| Crystal | Space group | System | Theory | Remark | Highest phonon wavenumber at q = 0 (without LO–TO splitting) [cm^-1] | experiment |
|---|---|---|---|---|---|---|
| B19 VPt | Pmma | -0.8% uniaxial strain along [010] | MEAM (force field) | without LO-TO splitting | 309 | - |
| BaSr4N2Se2 | C2/m | - | PBEsol0 | without LO-TO splitting | 389 | - |
| tetragonal CuPN2 | I-42d | -2.4% uniaxial strain along [001] | DFT (r2SCAN) | without LO-TO splitting | 1030 | - |
| hexagonal V4AlC2P | P-6m2 | - | DFT (PBEsol) | without LO-TO splitting | 689 | - |
| tetragonal NaAg4Cl5 | I4/mmm | - | DFT (PBEsol) | without LO-TO splitting | 203 | - |
| beta-LiUO2(AsO4) | P-1 | - | DFT (r2SCAN) | without LO-TO splitting | 942 | - |
| rhombohedral IGZO (InGaZnO4) | R3m | -1% uniaxial strain along [0001] | DFT (r2SCAN) | without LO-TO splitting | 658 | - |
| orthorhombic Au2CuIn | Pmmn | - | PET-OMAD-S (machine-learned potential) | without LO-TO splitting | 171 | - |
| rhombohedral Ti3Te4 | R-3 | - | DFT (PBEsol) | without LO-TO splitting | 281 | - |
| orthorhombic ordered In0.5Al0.5As0.25Sb0.75 | Fmm2 | - | PET-OMat-S (machine-learned potential) | without LO-TO splitting | 308 | - |
| beta-lithium antimonide | - | +1.2% shear strain between [110] and [001] | DFT (r2SCAN) | without LO-TO splitting | 345 | - |
| trigonal Cd3Zn3S2Se4 | P3m1 | +1.6% uniaxial strain along [1-100] | hybrid DFT (HSE06) | without LO-TO splitting | 318 | - |
| cubic silver thiophosphate (Ag3PS4) | P-43m | +1% biaxial strain in the (111) plane | SOGGA11 | without LO-TO splitting | 438 | - |
| monoclinic Ca2Co(BO3)2 | C2/m | - | r2SCAN+U | without LO-TO splitting | 1295 | - |
| tetragonal Cs2PdCdBr6 | I4/mmm | - | PET-MAD-S 1.6 (machine-learned potential) | without LO-TO splitting | 230 | - |
| tetragonal Ba3Ti2S6 | I4/mmm | -0.5% biaxial strain in the (001) plane | MACE-MPA-0 (machine-learned potential) | without LO-TO splitting | 317 | - |
| TiIr7 | Fm-3m | +2% biaxial strain in the (001) plane, other dimensions held | PET-OMat-S (machine-learned potential) | without LO-TO splitting | 182 | - |
| monazite-type BiPO4 | P21/c | - | DFT (r2SCAN) | without LO-TO splitting | 1068 | highest zone-centre phonon 1076 cm⁻¹ (FTIR of powder) |
| monoclinic ordered Sc0.6Al0.4N | C2/m | - | PET-MAD-S 1.6 (machine-learned potential) | without LO-TO splitting | 709 | - |
| tetragonal gallium niobate (GaNbO4) | I41md | - | DFT (PBEsol) | without LO-TO splitting | 825 | - |
| orthorhombic Sc3As2 | Pnma | - | DFT (r2SCAN) | without LO-TO splitting | 285 | - |
| hexagonal ScZr3 | P-6m2 | - | DFT (PBEsol) | without LO-TO splitting | 182 | - |
| rhombohedral lithium bismuthate (LiBiO3) | R-3 | - | DFT (r2SCAN) | without LO-TO splitting | 560 | - |
| rhombohedral CoAgSn6 | R-3 | - | DFT (r2SCAN) | without LO-TO splitting | 253 | - |
| tetragonal ordered In0.4Ga0.2Al0.4P | I-4m2 | +2.25% shear strain between [110] and [001] | DFT (PBEsol) | without LO-TO splitting | 434 | - |
| tetragonal BaAu2Sn2 | I4/mmm | +4.5% shear strain between [110] and [001] | DFT (PBEsol) | without LO-TO splitting | 143 | - |
| hexagonal AgCo7 | P-6m2 | - | SevenNet-l3i5 (machine-learned potential) | without LO-TO splitting | 259 | - |
| NiFe5O8 | C2/m | - | r2SCAN+U | has imaginary modes; without LO-TO splitting | 691 | - |
| orthorhombic terbium manganite | - | - | r2SCAN+U | without LO-TO splitting | 625 | highest zone-centre phonon 612.2 cm⁻¹ (powder, polarized micro-Raman at room temperature) |
| inverse Heusler Mn2RuSn | F-43m | - | optPBE-vdW | without LO-TO splitting | 222 | - |
| orthorhombic ordered Sc0.25Ga0.25Al0.5N | Cmmm | +1.5% uniaxial strain along [100] | hybrid DFT (HSE06) | without LO-TO splitting | 768 | - |
| orthorhombic ordered Mg0.2Cd0.4Zn0.4S | Imm2 | +1% biaxial strain in the (001) plane | hybrid DFT (HSE06) | without LO-TO splitting | 380 | - |